Computed values

Within r²SCAN-L, ordered MgS₀.₂Se₀.₈ in Immm is found to have a hole effective mass (harmonic mean over directions) of 0.631 m_0.

Co₃Ge (cobalt germanide) in Fm-3m was studied in r²SCAN, where its σ_abs/V for a small spherical nanoparticle in water at λ = 400–700 nm equals 15 μm²/μm³ and its σ_abs/V for a small spherical nanoparticle in water at λ = 700–1350 nm equals 6.9 μm²/μm³.

Within r²SCAN, BaSrSn intermetallic in Pnma is found to have an electron Fröhlich parameter αe of 0.480, an Eb (electron polaron) of 6.4 meV, an effective mass of the electron polaron of 0.18 m_0, a Fröhlich α (holes) of 0.581, a hole polaron binding energy of 7.8 meV and a hole-polaron mass m_pol of 0.23 m_0.

Within PBEsol, BaMn₂Ge₂ (barium manganese germanide) in I4/mmm is found to have a DOS within ~0.4 eV of EF of 0.647 states/eV per atom, a spin polarization around the Fermi energy of -39.16 % and a maximum local spin moment of 2.270 μ_B. Experiment gives it an ordered moment of 3.66 μB (for Mn, 2 K, neutron powder diffraction).